With PBEsol, we obtain for B2 RuAl (Pm-3m) (-3% biaxial strain in the (001) plane) an average volume per atom of 12.8 Å^3/atom. In the lab, unstrained RuAl (Pm-3m) shows a volume of 13.39 Å³/atom (diffraction).
With r2SCAN with independent particles and HSE06's gap, where absorption reaches 1 per μm, we obtain for Pb3O4 (P42/mbc) (gap: HSE06, wavelength: 589, thickness: 500) (remark: by direct transitions alone, 0.09 eV above the indirect gap) a photon energy at α = 1 × 10⁴ cm⁻¹ of 2.18 eV.
Calculations on Eu2BeSi3 (Imm2) with r2SCAN yield a formation energy per atom of -0.53 eV atom⁻¹.
Calculations on TiH2 (P42/mnm) with WC (remark: doubtful: it includes the strain energy of another functional's geometry) yield an energy relative to the fluorite phase of 240.1 meV per atom.